Calculated properties

crystal & space group & system & measured & theory & remark & result \\
\hline
NbCaO$_{2}$N & Cc, No. 9 & - & - & r2SCAN, at 0 K, by one route & - & spontaneous polarization P$_{s}$ 99.8 μC cm⁻² \\
ZrGeC$_{2}$ & R3m, No. 160 & - & - & HSE06@PBE & - & calculated lowest direct band-gap energy E$_{dir}$ 1.974 eV \\
Cu$_{3}$Pt & P2/m, No. 10 & - & Cu3Pt (disordered fcc (A1), Fm-3m): band gap 0 eV (metallic, no gap) & DFT (PBEsol) & - & calculated band gap 0.00 eV \\
CoTlCl$_{3}$ & P6$_{3}$/mmc, No. 194 & - & - & r2SCAN+rVV10 & - & maximum magnetic moment on an individual atom 2.57 μ_B; J$_{s}$ 0.00 T \\
PtCs$_{2}$Xe & Fm$\bar{3}$m, No. 225 & - & - & r2SCAN+rVV10 & - & shear modulus G 6 GPa; Young's modulus (Y) 16 GPa \\
T-TaYO$_{4}$ & I4$_{1}$/a, No. 88 & - & TaYO4 (phase not stated): optical gap 5.2 eV (luminescence excitation spectrum) & DFT (r2SCAN) & - & calculated band gap 4.97 eV \\
Co$_{3}$Ta$_{2}$Si & P6$_{3}$/mmc, No. 194 & - & - & DFT (r2SCAN) & - & ρ$_{calc}$ 12.55 g/cm³; formation energy with respect to competing phases 14 meV/atom; E$_{coh}$ 6.19 eV per atom; density of states at the Fermi level 0.92 per eV per atom \\
CsGeClF$_{2}$ & P2$_{1}$/m, No. 11 & - & - & r2SCAN+rVV10 & without LO-TO splitting & highest optical phonon frequency at Γ 544 1/cm \\
ordered W$_{0.5}$Mo$_{0.5}$O$_{3}$ & P2$_{1}$/c, No. 14 & - & - & r2SCAN+U & - & V/N 13.3 Å^3/atom \\
IrTlGe4 & I4/mcm & - & - & DFT (r2SCAN) & - & formation enthalpy 0.03 eV per atom \\
AlCuTi & P3m1, No. 156 & cell parameters taken from NiCuAl & - & DFT (PBE) & - & N(E) within ~0.2 eV of E$_{F}$ 0.551 states/eV per atom; avg. Fermi velocity v$_{F}$ 2.433 10⁵ m/s \\
CdZn2S2Te & P3m1 & - & - & DFT (PBEsol) & - & calculated energy of the lowest unoccupied state relative to the highest occupied state 0.000 eV \\
rutile TiO$_{2}$ & - & +2% uniaxial strain parallel to [100] & - & PET-OMat-S (machine-learned potential) & - & strain energy E$_{s}$ 2.073 meV/atom; uniaxial stress σ (positive in tension) 3.282 GPa \\
Ir$_{2}$NdK$_{3}$O$_{9}$ & P$\bar{3}$m1, No. 164 & - & - & DFT (r2SCAN) & - & ρ$_{calc}$ 6.34 g/cm³; formation energy with respect to competing phases 17 meV/atom \\
Ir & - & - & Poisson's ratio 0.26 (fcc, 293 K), longitudinal speed of sound 5.38 km/s (298 K), transverse speed of sound 3.29 km/s (polycrystal), Debye temperature 425 K (A1) & DFT (PBE) & - & maximum phonon frequency at Γ (simulation cell) 182.0 1/cm; Voigt-Reuss-Hill Poisson ratio ν$_{VRH}$ 0.240; polycrystalline P-wave velocity 5.418 km/s; aggregate shear-wave velocity V$_{S}$ 3.168 km/s; elastic-constant Debye temperature T$_{D}$ 428.8 K \\
SnAuF$_{8}$ & C2/m, No. 12 & - & - & DFT (PBE) & - & formation enthalpy -1.57 eV per atom \\